Compound, Space group, Case, Functional, Remark, Result, expt.
Fe4Zn intermetallic, "Fmmm, No. 69", -, r²SCAN, -, E_hull 9 meV atom⁻¹; cohesive energy per atom 4.03 eV atom⁻¹; Fermi-level density of states 0.52 per eV per atom; Sommerfeld parameter γ from the bare DOS at E_F 6.15 mJ/(mol K²); density 7.94 g/cm3, -
In2AsP, "P-4m2, No. 115", element: In, "a learned potential, harmonic, at constant volume, on a structure that the potential relaxed and DFT didn't", -, harmonic heat capacity at 298 K by a learned potential 92.0 J/(mol K), -
Ti2SiGe, "Pmmm, No. 47", -, PBEsol+DMFT, -, electronic specific-heat coefficient γ 6.444 mJ/(mol K²), -
VMo7 intermetallic, "P4/mmm, No. 123", -, r²SCAN, -, E_hull 1 meV atom⁻¹; cohesive energy per atom 5.57 eV atom⁻¹; Fermi-level density of states 0.48 per eV per atom; Sommerfeld parameter γ from the bare DOS at E_F 8.96 mJ/(mol K²); density 9.78 g/cm3, -
BaMoO3 (barium molybdenum oxide), "C2221, No. 20", -, r²SCAN+U, -, vibrational entropy at 50 K 14.5 J/(mol K); vibrational entropy at 100 K 40.5 J/(mol K); vibrational entropy at 200 K 88.0 J/(mol K); vibrational entropy at 298 K 125.5 J/(mol K); vibrational entropy at 600 K 203.5 J/(mol K); vibrational entropy at 1000 K 265.0 J/(mol K), "BaMoO3 (cubic perovskite, Pm-3m): standard entropy = 111.3 J/(mol K) (powder, 298 K, integration of relaxation calorimetry data)"
SrMnGe2O6, "C2/c, No. 15", -, r²SCAN+U, -, vibrational entropy at 50 K 13 J/(mol K); vibrational entropy at 100 K 52 J/(mol K); vibrational entropy at 200 K 136 J/(mol K); vibrational entropy at 298 K 205 J/(mol K); vibrational entropy at 600 K 353 J/(mol K); vibrational entropy at 1000 K 474 J/(mol K), -
Ni2CoSe2, Ibam, -, r²SCAN, -, E_hull 128 meV atom⁻¹; cohesive energy per atom 3.97 eV atom⁻¹; Fermi-level density of states 0.36 per eV per atom; Sommerfeld parameter γ from the bare DOS at E_F 4.25 mJ/(mol K²); density 8.06 g/cm3, -
YScZr2Sb2 (yttrium scandium zirconium antimonide), "I4mm, No. 107", -, r²SCAN, -, E_hull 25 meV atom⁻¹; cohesive energy per atom 4.98 eV atom⁻¹; Fermi-level density of states 0.96 per eV per atom; Sommerfeld parameter γ from the bare DOS at E_F 13.50 mJ/(mol K²); density 6.37 g/cm3; E_form (SOC) -0.873 eV atom⁻¹, -
La2Pt4Si3Sb, "P-4m2, No. 115", -, r²SCAN, -, E_hull 83 meV atom⁻¹; cohesive energy per atom 5.79 eV atom⁻¹; Fermi-level density of states 0.52 per eV per atom; Sommerfeld parameter γ from the bare DOS at E_F 12.2 mJ/(mol K²); density 10.79 g/cm3; E_form (SOC) -1.057 eV atom⁻¹, -
K2BeGeS4, "C2, No. 5", -, "r²SCAN, harmonic", -, "band-edge frequency ratio f_upper/f_lower of the first phononic bandgap calculated with r2SCAN (1 if no gap exists) 1.08; zero-point vibrational energy (ZPVE) from the r2SCAN meta-GGA 40.5 meV atom⁻¹; lattice vibrational entropy (r2SCAN, T = 298 K) 260.0 J/(mol K)", -
Ba3Ca2Au4 intermetallic, "C2/m, No. 12", -, r²SCAN, -, E_hull 74 meV atom⁻¹; cohesive energy per atom 3.35 eV atom⁻¹; Fermi-level density of states 0.81 per eV per atom; Sommerfeld parameter γ from the bare DOS at E_F 17.19 mJ/(mol K²); density 7.19 g/cm3; E_form (SOC) -0.686 eV atom⁻¹, -
Ba3MnSb2O6, "P-3m1, No. 164", -, r²SCAN+U, -, vibrational entropy at 50 K 38 J/(mol K); vibrational entropy at 100 K 120 J/(mol K); vibrational entropy at 200 K 259 J/(mol K); vibrational entropy at 298 K 360 J/(mol K); vibrational entropy at 600 K 556 J/(mol K); vibrational entropy at 1000 K 704 J/(mol K), -
Nb2MoSe4Te2, "P3m1, No. 156", -, PBEsol+DMFT, -, electronic specific-heat coefficient γ 17.883 mJ/(mol K²), -
amorphous Al0.55Ge0.4Si0.05O1.725, -, -, r²SCAN+rVV10, a learned potential made the glass, S_vib at T = 300 K 1.83 k_B per atom; zero point energy E_ZP 86.8 meV atom⁻¹, -
Sr3Mg2Au4 intermetallic, "C2/m, No. 12", -, r²SCAN, -, E_hull 34 meV atom⁻¹; cohesive energy per atom 3.20 eV atom⁻¹; Fermi-level density of states 0.50 per eV per atom; Sommerfeld parameter γ from the bare DOS at E_F 10.62 mJ/(mol K²); density 7.70 g/cm3; E_form (SOC) -0.707 eV atom⁻¹, -
Na2BSO4F3, P-1, -, r²SCAN, -, C_V at 50 K 43 J/(mol K); C_V at 100 K 94 J/(mol K); C_V at 200 K 151 J/(mol K); C_V at 298 K 185 J/(mol K); C_V at 600 K 238 J/(mol K); C_V at 1000 K 260 J/(mol K), -
amorphous Zr69W19B7P5, -, -, r²SCAN, a learned potential made the glass, S_vib at T = 300 K 4.33 k_B per atom; zero point energy E_ZP 31.0 meV atom⁻¹, -
Zn4MnO5 (zinc manganese oxide), "P3m1, No. 156", -, r²SCAN+U, -, vibrational entropy at 50 K 18 J/(mol K); vibrational entropy at 100 K 63 J/(mol K); vibrational entropy at 200 K 151 J/(mol K); vibrational entropy at 298 K 224 J/(mol K); vibrational entropy at 600 K 378 J/(mol K); vibrational entropy at 1000 K 501 J/(mol K), -
Cs2MoCl6 (cesium hexachloromolybdate(IV)), "Fm-3m, No. 225", -, r²SCAN+U+rVV10, -, C_V at 50 K 96.3 J/(mol K); C_V at 100 K 157.5 J/(mol K); C_V at 200 K 200.7 J/(mol K); C_V at 298 K 212.4 J/(mol K); C_V at 600 K 221.4 J/(mol K); C_V at 1000 K 223.2 J/(mol K), -
Rh4Cu5 intermetallic, "I4/mmm, No. 139", -, PBEsol+DMFT, -, electronic specific-heat coefficient γ 31.986 mJ/(mol K²), -
TaRh3, P63/mmc, "(0001) surface, 6.6 Å film", PBEsol+DMFT, -, electronic specific-heat coefficient γ 10.400 mJ/(mol K²), -
Ti9Mo3Al4, Pm-3m, -, "r²SCAN, harmonic", -, "band-edge frequency ratio f_upper/f_lower of the first phononic bandgap calculated with r2SCAN (1 if no gap exists) 1.11; zero-point vibrational energy (ZPVE) from the r2SCAN meta-GGA 41.4 meV atom⁻¹; lattice vibrational entropy (r2SCAN, T = 298 K) 418 J/(mol K)", -
Co13Pt3, P-6m2, -, r²SCAN, -, C_V at 50 K 98 J/(mol K); C_V at 100 K 242 J/(mol K); C_V at 200 K 347 J/(mol K); C_V at 298 K 374 J/(mol K); C_V at 600 K 392 J/(mol K); C_V at 1000 K 397 J/(mol K), -
TiSeS, "R3m, No. 160", -, r²SCAN+rVV10, -, E_hull 9 meV atom⁻¹; cohesive energy per atom 4.97 eV atom⁻¹; Fermi-level density of states 0.13 per eV per atom; Sommerfeld parameter γ from the bare DOS at E_F 0.90 mJ/(mol K²); density 4.12 g/cm3, -